Calculated properties

## Ti5Ta2Pd (Fmm2)
DFT-r2SCAN results
energy above hull: 104 meV/atom
cohesive energy: 5.50 eV/atom
states at Fermi level: 1.09 per eV per atom
unenhanced Sommerfeld coefficient: 20.56 mJ/(mol K²)
density: 8.75 g/cm³
formation energy with spin-orbit coupling: -0.073 eV/atom

## Sc4RuIr2Sn (R-3m)
DFT-r2SCAN results
energy above hull: 72 meV/atom
cohesive energy: 5.84 eV/atom
states at Fermi level: 0.30 per eV per atom
unenhanced Sommerfeld coefficient: 5.60 mJ/(mol K²)
density: 9.16 g/cm³
formation energy with spin-orbit coupling: -0.840 eV/atom

## PtBi2 (Pbca)
r2SCAN+rVV10 results
energy above hull: 0.0 meV/atom
cohesive energy: 4.01 eV/atom
states at Fermi level: 0.23 per eV per atom
unenhanced Sommerfeld coefficient: 1.62 mJ/(mol K²)
density: 13.11 g/cm³
formation energy with spin-orbit coupling: -0.195 eV/atom
experiment: density = 13.34 g/cm³ (pararammelsbergite, 298 K); PtBi2 (Pa-3): Sommerfeld coefficient = 2.001 mJ/(mol K²) (by relaxation calorimetry, on a single crystal)

## TlUTiTe5 (Pmma)
r2SCAN+rVV10 results
energy above hull: 34 meV/atom
cohesive energy: 3.97 eV/atom
states at Fermi level: 0.28 per eV per atom
unenhanced Sommerfeld coefficient: 5.28 mJ/(mol K²)
density: 7.39 g/cm³
formation energy with spin-orbit coupling: -0.726 eV/atom